Simulation summary

Mg2Zn3SeS4 in I-4m2 | r2SCAN | calculated minimum direct energy gap: 2.96 eV
TlCrGeSe3 in P21/m | HSE06 | calculated minimum direct energy gap: 0.75 eV
triclinic lead osmium fluoride Pb$_2$OsF$_8$ in P-1 | HSE06 | calculated minimum direct energy gap: 2.43 eV
monoclinic SnAgSbSe$_3$ in P2$_1$/m | HSE06 | calculated minimum direct energy gap: 1.14 eV | calculated energy gap including spin-orbit interaction: 0.88 eV | calculated minimum vertical band gap in the presence of SOC: 1.08 eV
barytocalcite Ba0.5Ca0.5CO3 | r2SCAN | calculated minimum direct energy gap: 5.44 eV
cubic Zr-Pd-Bi compound Zr$_3$Pd$_3$Bi$_4$ in I-43d | HSE06 | calculated minimum direct energy gap: 1.01 eV | calculated energy gap including spin-orbit interaction: 0.64 eV | calculated minimum vertical band gap in the presence of SOC: 0.86 eV
Zn2PbGeN4 in Pmn2_1 | HSE06 | calculated minimum direct energy gap: 1.02 eV
SrLa2ThN4 in Fmm2 | r2SCAN | calculated minimum direct energy gap: 0.94 eV | calculated energy gap including spin-orbit interaction: 0.69 eV
ZnMnF6 in Fm-3m | HSE06 | calculated minimum direct energy gap: 4.78 eV | ρ$_{calc}$: 3.49 g/cm³ | E$_{hull}$ (compound itself excluded from the hull): 13 meV/atom
CdAl4As4Se in R3m | HSE06 | calculated minimum direct energy gap: 2.36 eV | calculated energy gap including spin-orbit interaction: 2.14 eV
CsAlW2O8 in P-3m1 | HSE06 | calculated minimum direct energy gap: 6.30 eV | calculated energy gap including spin-orbit interaction: 6.28 eV | calculated minimum vertical band gap in the presence of SOC: 6.28 eV
K3GeF7 in P4/mbm | HSE06 | calculated minimum direct energy gap: 7.20 eV | calculated energy gap including spin-orbit interaction: 7.18 eV
orthorhombic lanthanum copper scandium sulfide La$_2$CuScS$_5$ in Cmc2$_1$ | HSE06 | calculated minimum direct energy gap: 1.04 eV | calculated energy gap including spin-orbit interaction: 0.90 eV
BaCu3O4 in Cmmm | HSE06 | calculated minimum direct energy gap: 3.29 eV
Cs3TlNi2F9 in P-3m1 | HSE06 | calculated minimum direct energy gap: 1.34 eV | calculated energy gap including spin-orbit interaction: 1.02 eV
P4S6 in P21/c | HSE06 | calculated minimum direct energy gap: 3.13 eV
tetragonal C$_{29}$H$_{28}$O$_4$ in I-4 | HSE06 | calculated minimum direct energy gap: 4.82 eV | calculated energy gap including spin-orbit interaction: 4.82 eV
monoclinic cesium thorium plutonium oxide Cs$_2$ThPu$_3$O$_{12}$ in C2/m | HSE06 | calculated minimum direct energy gap: 2.22 eV
Bi3AsSe3 in R3m | HSE06 | calculated minimum direct energy gap: 0.09 eV | calculated energy gap including spin-orbit interaction: 0.19 eV
hexagonal RbScSe$_2$O$_6$ in P6$_3$mc | optB86b-vdW | calculated minimum direct energy gap: 4.14 eV [observed: optical gap 4.9 eV (298 K, UV-vis diffuse reflectance)]
tetragonal lutetium tantalum oxide LuTaO$_4$ in I4$_1$/a | r2SCAN | calculated minimum direct energy gap: 4.97 eV | calculated energy gap including spin-orbit interaction: 4.83 eV
orthorhombic In$_2$SiF$_6$ in Fmmm | HSE06 | calculated minimum direct energy gap: 3.77 eV | calculated energy gap including spin-orbit interaction: 3.00 eV
monoclinic C$_{14}$H$_{17}$BrN$_2$ in P2$_1$ | HSE06 | calculated minimum direct energy gap: 4.75 eV | calculated energy gap including spin-orbit interaction: 4.69 eV
trigonal rubidium potassium protactinium chloride RbKPaCl$_6$ in P-31c | HSE06 | calculated minimum direct energy gap: 3.48 eV